{"compound": "ordered Na0.8Li0.2At", "space_group": "#166", "method": "r2SCAN+rVV10", "calculated band gap [eV]": 3.22}
{"compound": "IrPt6Ag3", "space_group": "#156", "method": "vdW-DF-cx", "calculated band gap [eV]": 0.00}
{"compound": "ScPdZn", "space_group": "#63", "method": "HSE06", "calculated band gap [eV]": 0.00}
{"compound": "Ca2CuN2", "space_group": "I4/mmm", "method": "HSE06", "calculated band gap [eV]": 0.00}
{"compound": "V2Rh3Pt", "space_group": "#65", "method": "r2SCAN", "calculated band gap [eV]": 0.00}
{"compound": "Ba2CrNbS6", "space_group": "#12", "method": "HSE06", "calculated band gap [eV]": 1.29}
{"compound": "chalcopyrite CuGaTe2", "space_group": "I-42d", "system": "on the r2SCAN+rVV10 structure", "experimental value": "band gap 1.24 eV (at about 300 K)", "method": "HSE06", "calculated band gap [eV]": 1.35}
{"compound": "Rb2UCl5F", "space_group": "Cm", "method": "HSE06", "calculated band gap [eV]": 3.39}
{"compound": "V4CrAl3", "space_group": "Pmmm", "method": "r2SCAN", "calculated band gap [eV]": 0.00}
{"compound": "wurtzite CdSe", "space_group": "#186", "system": "(10-10) in-plane biaxial strain of +2%, no out-of-plane cell relaxation", "experimental value": "unstrained CdSe (P63mc): band gap 1.7 eV (300 K)", "method": "LMBJ", "calculated band gap [eV]": 1.86}
{"compound": "CaO", "space_group": "Cmcm", "experimental value": "CaO (rocksalt, Fm-3m): band gap 6.9 eV", "method": "HSE06", "calculated band gap [eV]": 4.91}
{"compound": "C10H10N2O7S2Zn2", "space_group": "#15", "method": "HSE06", "calculated band gap [eV]": 3.33}
{"compound": "KTlI2", "space_group": "#166", "system": "at a pressure of 2 GPa", "method": "N12", "calculated band gap [eV]": 2.91}
{"compound": "BaMg2F6", "space_group": "P4/mmm", "method": "HSE06", "calculated band gap [eV]": 9.39}
{"compound": "Ta2Nb3C4F", "space_group": "#12", "system": "nonmagnetic calculation", "method": "r2SCAN", "calculated band gap [eV]": 0.00}
{"compound": "ordered AlTe0.5S0.5", "space_group": "#123", "method": "MS2", "calculated band gap [eV]": 0.00}